Simulation summary

1. F5OV3 (C2/m, monoclinic): r²SCAN+U Cv (T = 50 K) 22.5 J/(mol K), Cv (T = 100 K) 75.6 J/(mol K), Cv (T = 200 K) 151.2 J/(mol K), Cv (T = 298 K) 184.5 J/(mol K), Cv (T = 600 K) 213.3 J/(mol K), Cv (T = 1000 K) 220.5 J/(mol K)
2. Ge2O7ThYb (C2, monoclinic): r2SCAN meta-GGA hull distance 131 meV/atom, cohesive energy 5.96 eV atom⁻¹, total DOS at the Fermi energy 0.30 per eV per atom, bare electronic specific heat coefficient γ 7.7 mJ/(mol K²), theoretical density 6.73 g cm⁻³, heat of formation with spin-orbit effects included -2.723 eV atom⁻¹
3. β-LiSn (I41/amd): r2SCAN meta-GGA hull distance 0.0 meV/atom, cohesive energy 2.75 eV atom⁻¹, total DOS at the Fermi energy 0.24 per eV per atom, bare electronic specific heat coefficient γ 1.12 mJ/(mol K²), theoretical density 4.94 g cm⁻³, heat of formation with spin-orbit effects included -0.329 eV atom⁻¹ [experiment: LiSn (ζ): formation enthalpy = -70.2 kJ/mol]
4. YAg8Zn4 (I4/mmm): r2SCAN meta-GGA hull distance 3 meV/atom, cohesive energy 2.68 eV atom⁻¹, total DOS at the Fermi energy 0.35 per eV per atom, bare electronic specific heat coefficient γ 10.7 mJ/(mol K²), theoretical density 9.01 g cm⁻³
5. TcPdO4 (P21/c): PBEsol+DMFT electronic specific heat coefficient Cel/T 14.100 mJ/(mol K²)
6. AuBiCa4O (I4mm, tetragonal): r²SCAN+rVV10 hull distance 91 meV/atom, cohesive energy 4.09 eV atom⁻¹, total DOS at the Fermi energy 0.24 per eV per atom, bare electronic specific heat coefficient γ 3.92 mJ/(mol K²), theoretical density 5.53 g cm⁻³, heat of formation with spin-orbit effects included -1.509 eV atom⁻¹
7. Hf2IrRh5 (Pbam, orthorhombic): r2SCAN meta-GGA hull distance 0.0 meV/atom, cohesive energy 6.67 eV atom⁻¹, total DOS at the Fermi energy 0.78 per eV per atom, bare electronic specific heat coefficient γ 14.64 mJ/(mol K²), theoretical density 14.66 g cm⁻³, heat of formation with spin-orbit effects included -0.795 eV atom⁻¹
8. Ag2AlLi (Fm-3m, cubic): r2SCAN meta-GGA hull distance 0.0 meV/atom, cohesive energy 2.95 eV atom⁻¹, total DOS at the Fermi energy 0.26 per eV per atom, bare electronic specific heat coefficient γ 2.44 mJ/(mol K²), theoretical density 6.68 g cm⁻³
9. MnRh2Ge4 (P4/mmm): PBEsol+DMFT electronic specific heat coefficient Cel/T 26.838 mJ/(mol K²)
10. CoFe2Sn (F-43m, cubic): r2SCAN meta-GGA hull distance 194 meV/atom, cohesive energy 4.26 eV atom⁻¹, total DOS at the Fermi energy 0.91 per eV per atom, bare electronic specific heat coefficient γ 8.56 mJ/(mol K²), theoretical density 9.03 g cm⁻³, heat of formation with spin-orbit effects included 0.071 eV atom⁻¹
11. La2O6RhZn (R-3, rhombohedral): r2SCAN meta-GGA hull distance 12 meV/atom, cohesive energy 5.67 eV atom⁻¹, total DOS at the Fermi energy 0.13 per eV per atom, bare electronic specific heat coefficient γ 3.0 mJ/(mol K²), theoretical density 7.29 g cm⁻³
12. MoSe4Sn (I4_1md, tetragonal): PBEsol+DMFT electronic specific heat coefficient Cel/T 19.110 mJ/(mol K²)
13. NTb (Fm-3m, cubic): r2SCAN meta-GGA entropy of lattice vibrations at 50 K 3.8 J/(mol K), entropy of lattice vibrations at 100 K 14.4 J/(mol K), entropy of lattice vibrations at 200 K 34.6 J/(mol K), entropy of lattice vibrations at 298 K 50.4 J/(mol K), entropy of lattice vibrations at 600 K 82.2 J/(mol K), entropy of lattice vibrations at 1000 K 107.0 J/(mol K)
14. Cr2MoN4V (P3m1, trigonal): PBEsol+DMFT electronic specific heat coefficient Cel/T 15.408 mJ/(mol K²)
15. Sc2Fe (P-1): r²SCAN+DMFT at 600 K with a fixed double counting smaller of the magnetic-ion shares of the valence and conduction band edge states in DMFT, taken as 0 when no gap exists or a wide band sets it 0.00 %, electronic heat capacity coefficient by DMFT 8.4 mJ/(mol K²)
16. Cs3Se6Th2Y (C2/m, monoclinic): r²SCAN+rVV10 hull distance 27 meV/atom, cohesive energy 4.83 eV atom⁻¹, total DOS at the Fermi energy 0.51 per eV per atom, bare electronic specific heat coefficient γ 14.5 mJ/(mol K²), theoretical density 6.02 g cm⁻³, heat of formation with spin-orbit effects included -1.860 eV atom⁻¹
17. La3Ru (Pnma, orthorhombic): r2SCAN meta-GGA hull distance 25 meV/atom, cohesive energy 4.77 eV atom⁻¹, total DOS at the Fermi energy 1.04 per eV per atom, bare electronic specific heat coefficient γ 9.80 mJ/(mol K²), theoretical density 6.90 g cm⁻³
18. cubic BAs (F-43m): r2SCAN meta-GGA equilibrium volume at 300 K 13.82 Å³ per atom, theoretical density at a temperature of 300 K 5.15 g cm⁻³, static bulk modulus B0 141 GPa, bulk modulus B at 0 K 137 GPa, bulk modulus B at 300 K 137 GPa, constant-pressure heat capacity at 300 K 34.4 J/(mol K) [experiment: volume = 13.63 Å³/atom (diffraction), density = 5.22 g/cm³, bulk modulus = 142 GPa (cubic, single crystal), heat capacity = 34 J/(mol K) (zincblende, 300 K)]
19. N6Y5Zr (C2/m, monoclinic): r²SCAN, quasi-harmonic to first order, at constant pressure, with the electrons' part, if any r2SCAN isobaric heat capacity at 300 K 251 J/(mol K)
20. Sr2PbO4 (Pbam): r2SCAN meta-GGA Cv (T = 50 K) 30.8 J/(mol K), Cv (T = 100 K) 74.2 J/(mol K), Cv (T = 200 K) 128.1 J/(mol K), Cv (T = 298 K) 149.8 J/(mol K), Cv (T = 600 K) 167.3 J/(mol K), Cv (T = 1000 K) 172.2 J/(mol K)
21. Al3Cu3Ni2 (P-62m, hexagonal): r2SCAN meta-GGA hull distance 83 meV/atom, cohesive energy 4.32 eV atom⁻¹, total DOS at the Fermi energy 0.29 per eV per atom, bare electronic specific heat coefficient γ 5.44 mJ/(mol K²), theoretical density 6.56 g cm⁻³
22. FeNi3Pt2 (Fmmm, orthorhombic): r2SCAN meta-GGA hull distance 124 meV/atom, cohesive energy 5.09 eV atom⁻¹, total DOS at the Fermi energy 0.96 per eV per atom, bare electronic specific heat coefficient γ 13.50 mJ/(mol K²), theoretical density 13.66 g cm⁻³, heat of formation with spin-orbit effects included -0.083 eV atom⁻¹
23. CaIn5Sc4 (P4/mmm, tetragonal): r2SCAN meta-GGA hull distance 45 meV/atom, cohesive energy 3.54 eV atom⁻¹, total DOS at the Fermi energy 0.58 per eV per atom, bare electronic specific heat coefficient γ 13.7 mJ/(mol K²), theoretical density 5.63 g cm⁻³
24. a-Co67B16Si12Fe5: r2SCAN meta-GGA (remark: a learned potential made the glass) phonon entropy at 300 K 2.98 k_B per atom, ZPE 49.1 meV/atom